tetragonal PtFeMn$_{2}$ (I-4m2, tetragonal) by DFT-r2SCAN → real part of the dielectric constant at a wavelength of 633 nm 8.7, dielectric loss factor ε″ at 633 nm wavelength 23
monoclinic Cu$_{2}$Sr$_{2}$TeO$_{6}$Br$_{2}$ (P2$_{1}$/c, monoclinic) by DFT-r2SCAN → magnitude of m$_{s}$(Cu) with SOC 0.62 μ_B
orthorhombic AlTa$_{3}$C (Cmcm, orthorhombic) by DFT-r2SCAN → R(450 nm) 48 %, R(550 nm) 52 %, R(633 nm) 52 %, R(650 nm) 53 %
orthorhombic UPb$_{2}$AgS$_{5}$ (Cmc2$_{1}$, orthorhombic) by r²SCAN+rVV10 → electron effective mass along the c axis 6.3 mₑ, m$_{e}$* along a 12 mₑ, m$_{e}$*[010] 36 mₑ
Y11In9Ga4 (Cmmm) by DFT-r2SCAN → ΔE$_{f}$ -0.6 eV/atom
monoclinic Tb$_{6}$Cs$_{2}$N$_{2}$Te$_{7}$ (C2/m, monoclinic) by r²SCAN and r²SCAN+rVV10 → static ε$_{r}$ 15
monoclinic Y$_{5}$La$_{11}$O$_{24}$ (C2, monoclinic), (110) surface, top layer LaO$_{2}$, then Y$_{2}$O, from the bulk band edges by DFT-HSE06 → surface electron affinity 0.7 eV
weberite-type NbGd$_{3}$O$_{7}$ (Cmcm, orthorhombic) by DFT-r2SCAN → electron effective mass 1.90 mₑ
orthorhombic CuBiO$_{2}$ (Immm, orthorhombic) by DFT-r2SCAN → V$_{zz}$(Bi) -45.3 ×10²¹ V/m², EFG asymmetry (Bi) 0.79, magnitude of the Bi quadrupole coupling constant 462 MHz, max. NQR freq. (Bi) 73.0 MHz, V$_{zz}$(Cu) -9.62 ×10²¹ V/m², EFG asymmetry (Cu) 0.13
SrZrO3 (Pnma), Zr on Sr's site by DD-RSH-CAM (remark: further charges may be stable) → ZPL position for hole capture by a center of charge +1 5.77 eV, reorganization energy for hole capture by the q = +1 defect 1.46 eV, avg. phonon energy (h⁺ capture at q = +1) 63 meV, classical barrier height E$_{b}$ for nonradiative h⁺ capture at q = +1 3.17 eV, emission peak energy for radiative hole capture in charge state +1 4.31 eV, photoluminescence linewidth at 300 K for recombination of a valence-band hole with the defect in charge state +1 0.78 eV
monoclinic SnSi$_{2}$As$_{3}$ (C2/m, monoclinic) by optB86b-vdW → theoretical E$_{gap}$ 0.4 eV
orthorhombic C$_{2}$PN$_{3}$Cl$_{4}$ (Cmcm, orthorhombic) by r²SCAN+rVV10 → m$_{e}$* (DOS) 8.7 mₑ, effective DOS N$_{c}$ (T = 300 K) 6.4e+20 per cm³, energy offset of the second conduction band from the first 0.00 eV, effective mass of holes 2.1 mₑ, density of states effective mass of holes 3.6 mₑ, VB effective density of states at 300 K 1.7e+20 per cm³
monoclinic ScKP$_{2}$Se$_{7}$ (C2, monoclinic) by r²SCAN+rVV10 → ΔE$_{f}$ -0.8 eV/atom
tetragonal ZnSrPF (P4/nmm, tetragonal), Zn$_{\mathrm{Sr}}$ by r²SCAN with HSE06 band edges → photoluminescence linewidth at 300 K for recombination of a valence-band hole with the defect in charge state -1 0.35 eV
MgCu4Sn (F-43m) by DFT-r2SCAN → bulk elastic modulus 116 GPa
trigonal Sb$_{3}$SeBr$_{4}$Cl$_{3}$ (P3m1, trigonal) by r²SCAN+rVV10 → in-plane (ab) hole effective mass 2.4 mₑ, hole effective mass along the c axis 19 mₑ
orthorhombic InBa$_{2}$O (Cmcm, orthorhombic) by r²SCAN+rVV10 → ΔE$_{f}$ -1.6 eV/atom
monoclinic Cd$_{5}$AgCl$_{12}$ (C2/m, monoclinic) by r²SCAN+rVV10 → average Bader volume per Ag atom 16.5 Å³, average Bader volume per Cd atom 15.8 Å³, average Bader volume per Cl atom 28.7 Å³
monoclinic Tl$_{2}$Te$_{3}$ (dithallium tritelluride) (Cc, monoclinic) by PBE+D3 (remark: D3 may have made this false) → ΔE$_{f}$ -0.2 eV/atom; vs measured: Tl2Te3 (C2/c): formation enthalpy -90.2 kJ/mol (at 298 K, by electromotive force measurements)
monoclinic RbO$_{3}$ (rubidium ozonide) (P2$_{1}$/c, monoclinic) by DFT-r2SCAN → F$_{vib}$(50 K) 55 meV/atom, F$_{vib}$(100 K) 49 meV/atom, F$_{vib}$(200 K) 28 meV/atom, F$_{vib}$(298 K) -2 meV/atom, F$_{vib}$(600 K) -133 meV/atom, F$_{vib}$(1000 K) -361 meV/atom
Na4Sr2SiP4 (Cc) by DFT-r2SCAN → average Bader volume per Na atom 11.0 Å³, average Bader volume per Sr atom 19.7 Å³, average Bader volume per Si atom 10.2 Å³, average Bader volume per P atom 43.4 Å³
rhombohedral TiS$_{2}$ (titanium disulfide) (R-3m, rhombohedral), Ta$_{\mathrm{Ti}}$ by r²SCAN+rVV10 with HSE06 band edges → (+/0) charge transition level above the VBM 0.65 eV, donor ionization energy (+/0) 0.00 eV
orthorhombic CrFeMg$_{14}$O$_{16}$ (Pmmm, orthorhombic) by r²SCAN+U → theoretical E$_{gap}$ 1.5 eV
tetragonal ZnCu$_{2}$Ca$_{5}$ (I4/mcm, tetragonal) by DFT-r2SCAN → interband contribution to ε$_{2}$ at 0.5 eV 68, interband contribution to ε$_{2}$ at 0.75 eV 47, interband contribution to ε$_{2}$ at 1 eV 40, interband contribution to ε$_{2}$ at 1.25 eV 21, interband contribution to ε$_{2}$ at 1.5 eV 15, interband contribution to ε$_{2}$ at 2 eV 8.1
tetragonal AuKC$_{2}$ (P4/mmm, tetragonal) by DFT-r2SCAN → ∂E$_{g}$/∂p -68.1 meV/GPa, theoretical band gap volume deformation potential 1.47 eV, theoretical change in the smallest direct energy gap per unit volumetric strain 0.77 eV, B 21.5 GPa
trigonal In$_{2}$Zn$_{2}$Ba$_{3}$Ge$_{4}$ (P-3m1, trigonal) by DFT-r2SCAN → n(In 5p) per atom summed over filled states 1.9, E$_{F}$-referenced center of mass of the occupied In 5p partial DOS -4.15 eV, n(Ge 4s) per atom summed over filled states 1.6, E$_{F}$-referenced center of mass of the occupied Ge 4s partial DOS -8.14 eV, n(Ge 4p) per atom summed over filled states 3.8, E$_{F}$-referenced center of mass of the occupied Ge 4p partial DOS -2.10 eV
HoNiBi (F-43m) by DFT-r2SCAN → bulk elastic modulus 91 GPa
tetragonal Bi$_{2}$OS$_{2}$ (P4/nmm, tetragonal), evaluated at temperature T = 300 K by r²SCAN+rVV10 → force from third-order IFCs as % of that from second-order IFCs at classical thermal displacements 18, four-phonon share of heat-carrying phonon scattering in per cent 10, percentage contribution of tunneling to thermal conductivity 9
tetragonal Al$_{2}$SnB$_{2}$O$_{6}$F$_{2}$ (I4$_{1}$/amd, tetragonal), S$_{\mathrm{F}}$, optimal growth conditions for forming the defect by r²SCAN with HSE06 band edges → defect formation energy at mid-gap 2.84 eV
Pd5Pt4 (C2/m) by DFT-PBEsol → DOS near E$_{F}$ (about ±0.2 eV) 1.887 states/eV per atom
tetragonal SnIn$_{2}$Zr$_{9}$ (P4/mmm, tetragonal) by DFT-r2SCAN → n(Zr 4d) per atom summed over filled states 3.1, E$_{F}$-referenced center of mass of the occupied Zr 4d partial DOS -1.50 eV, n(In 5s) per atom summed over filled states 1.1, E$_{F}$-referenced center of mass of the occupied In 5s partial DOS -6.34 eV, n(In 5p) per atom summed over filled states 2.5, E$_{F}$-referenced center of mass of the occupied In 5p partial DOS -2.37 eV
triclinic C$_{28}$H$_{28}$P$_{6}$ (P-1, triclinic) by r²SCAN+rVV10 → volume 11 Å³/atom